First-principles data

zincblende AlP, -0.8% biaxial strain in the (110) plane
functional: HSE06@PBE
computed smallest direct gap: 4.183 eV
observed: unstrained AlP (zincblende, F-43m): smallest direct gap = 3.62 eV (300 K, excitonic gap, photoluminescence)

ordered Mg0.25Zn0.75O (Pmm2), -3% biaxial strain in the (001) plane
functional: HSE06@PBE
computed smallest direct gap: 2.994 eV
observed: Mg0.25Zn0.75O (alloy, P63mc): band gap = 3.83 eV (film, optical absorption)